When the In0.3125Al0.6875P/Zn0.25Mg0.75S0.875Te0.125 heterojunction (substrate: Ge(110)) is calculated with HSE06 + SOC, the valence-band edge of In0.3125Al0.6875P above that of Zn0.25Mg0.75S0.875Te0.125 is 0.790 eV, the computed band gap Eg of In0.3125Al0.6875P is 2.173 eV and the computed band gap Eg of Zn0.25Mg0.75S0.875Te0.125 is 3.186 eV.
When Mg3MnH7 (space group P63/mmc) is calculated with r²SCAN, the atomic volume is 8.7 Å^3/atom.
We ran HSE06 + SOC on hole-type charge carriers in ordered Sr0.5Ca0.5S3 (space group C2) and found that its maximum PF/τ at 300 K is 3.6 ×10¹⁰ W/(m K² s), its maximum PF/τ at 600 K is 9.8 ×10¹⁰ W/(m K² s) and its maximum PF/τ at 900 K is 17 ×10¹⁰ W/(m K² s).
When Y2Mg2Cu15 (space group R-3m) is calculated with r²SCAN, the resistivity × MFP, worst axis is 11.5 ×10⁻¹⁶ Ω m².
We ran HSE06 on Cs4KTl3Br8 (space group R-3m) and found that its computed Eg (with SOC) is 4.02 eV.
When Zr2Ta2O9 (space group P2/m) is calculated with r²SCAN, the magnetic moment is 0.00 μB/atom.
We ran r2SCAN+rVV10 on ZrC(100) [Fm-3m]/CaO(100) [Fm-3m] (remark: this method failed a lab check: work of separation) and found that its work of separation is 2.25 J m⁻².
We ran r2SCAN+rVV10 on C2H6KN4O4P (space group Fdd2) and found that its specific heat at constant volume at 298 K is 0.944 J g⁻¹ K⁻¹.
We ran r²SCAN on KRhU2S4 (space group Cmcm) and found that its Js is 0.29 T and its P(EF) is 71 %.
When SrPdAu (space group Imma) is calculated with r²SCAN, the ε1 at 633 nm is -6.0 and the imaginary part of the dielectric function at 633 nm is 19.
When CeBr4 (space group C2/m) is calculated with r2SCAN+rVV10, the electron effective mass along [010] is 27 mₑ.
We ran r2SCAN+rVV10 on AlF3(10−10) (rhombohedral trifluoride type) covered by Rh(001) (remark: this method failed a lab check: a work of adhesion's change between two substrates) and found that its work of separation is 0.27 J m⁻², its W_adh (upper limit 2 × metal surface energy) is 0.27 J m⁻² and its contact angle is 156 degrees.
When Pnma NiGe(001) on R-3m Sb2Te3(0001) is calculated with r2SCAN+rVV10 (remark: this method failed a lab check: work of separation), the work of separation is 0.61 J m⁻².
We ran PBE+U on spessartine (Mn3Al2Si3O12) and found that its Mn spin moment is 4.36 μ_B.
We ran r²SCAN on Sr2Zn2O2SeS (space group P3m1) (at a temperature of 300 K) and found that its median MFP of heat-carrying phonons is 22 nm, its median speed of heat-carrying phonons is 2.3 km s⁻¹ and its median lifetime of the phonons responsible for heat conduction is 8.9 ps.
We ran r²SCAN on Zr4N3 (space group I4/mmm) and found that its imaginary part of the interband dielectric function at 0.5 eV is 51, its imaginary part of the interband dielectric function at 0.75 eV is 46, its imaginary part of the interband dielectric function at 1 eV is 42, its imaginary part of the interband dielectric function at 1.25 eV is 28, its imaginary part of the interband dielectric function at 1.5 eV is 22 and its imaginary part of the interband dielectric function at 2 eV is 14.
We ran r²SCAN on Sc2Pt3 (space group Fdd2) and found that its density of electronic states at εF is 0.38 per eV per atom.
We ran r²SCAN on LaPd2Cu3 (space group Cmmm) and found that its resistivity × MFP, worst axis is 27.4 ×10⁻¹⁶ Ω m².
We ran r2SCAN + SOC on electrons in Bi2Sb2S3 (space group R-3m) (remark: The undoped crystal's own electrons and holes change the coefficient by 10 μV/K or more up to 10¹⁸ per cm³ at 300 K, up to 10¹⁹ at 600 K and up to 10²⁰ at 900 K, and the second set's often at heavier doping and lower temperature too. Those values hang on the gap, and on giving electrons and holes the same relaxation time. r2SCAN usually makes a gap too narrow. HSE06 gives these bands a gap of 0.20 eV) and found that its peak thermoelectric power factor per relaxation time at 300 K for a thermopower magnitude of 100 μV/K or more is 13 ×10¹⁰ W/(m K² s).
When K3Ca2SbO6 (space group C2/m) is calculated with HSE06, the computed minimum direct band gap is 4.71 eV, the computed Eg (with SOC) is 4.51 eV and the computed Eg^dir (with SOC) is 4.71 eV.
When RbAmS2 (space group R-3m) is calculated with r2SCAN+rVV10, the distance between the nearest americium and sulfur atoms is 2.81 Å and the distance between the nearest rubidium and sulfur atoms is 3.33 Å.
We ran r2SCAN shifted to the HSE06 gap on Mg2NbN3 (space group Cmc21) and found that its E_onset (direct absorption, α = 1/μm) is 4.20 eV, its computed excess of the optical onset over the energy gap is 0.40 eV, its E_onset (direct absorption, α = 10/μm) is 4.61 eV, its direct optical absorption coefficient α at λ = 589 nm is 0.00 per μm and its ideal solar cell efficiency η (thickness L = 0.5 μm, direct absorption) is 0.0 %.
When Sr4Pd3Cu (space group Pmm2) is calculated with r²SCAN, the imaginary part of the interband dielectric function at 3 eV is 7.5 and the imaginary part of the interband dielectric function at 5 eV is 3.5.
When a WTeSe/PdS2 heterobilayer is calculated with r2SCAN+rVV10 with HSE06 band edges (remark: this method failed a lab check: barrier for holes), the valence-band edge of PdS2 above that of WTeSe is -0.788 eV.
When CsVO2(SO4) (space group Pbcm) is calculated with r²SCAN, the mean Bader effective charge QB of Cs is 0.93 e, the mean Bader effective charge QB of V is 2.30 e, the mean Bader effective charge QB of S is 4.05 e and the mean Bader effective charge QB of O is -1.21 e.
We ran r²SCAN on Sc2PtSb (space group Amm2) and found that its computed Eg (with SOC) is 0.00 eV.
When Ca3Mn2O7 (space group I4/mmm) is calculated with r2SCAN+U, the E_hull is 24 meV per atom and the crystal density is 4.29 g/cm^3.
We ran r2SCAN+U on Co2ScSnO6 (space group R3) and found that its single-crystal elastic constant C15 is 0.1 GPa.
We ran r2SCAN+rVV10 on amorphous 70.1ZrO2-29.9Al2O3 (mol%) (remark: a learned potential made the glass) and found that its mass per unit volume is 4.572 g/cm^3, its elastic modulus is 143 GPa, its average cation coordination number is 5.65, its avg. bond length is 2.011 Å and its E_form is -3.47 eV/atom.
When BaO2 (space group Pnma) is calculated with r²SCAN, the Ba rms displacement from equilibrium along a, ⟨u_a²⟩^(1/2), at 298 K is 0.095 Å, the Ba rms displacement from equilibrium along b, ⟨u_b²⟩^(1/2), at 298 K is 0.084 Å, the rms displacement of Ba along c at 298 K is 0.092 Å, the O rms displacement from equilibrium along a, ⟨u_a²⟩^(1/2), at 298 K is 0.116 Å, the O rms displacement from equilibrium along b, ⟨u_b²⟩^(1/2), at 298 K is 0.117 Å and the rms displacement of O along c at 298 K is 0.110 Å.
When InPS4 (space group I-4) is calculated with HSE06, the computed band-gap energy is 3.46 eV. When it is measured, the band gap is 3.44 eV.
We ran r2SCAN+rVV10 on FeNiSi (space group Pnma) and found that its computed band-gap energy is 0.00 eV.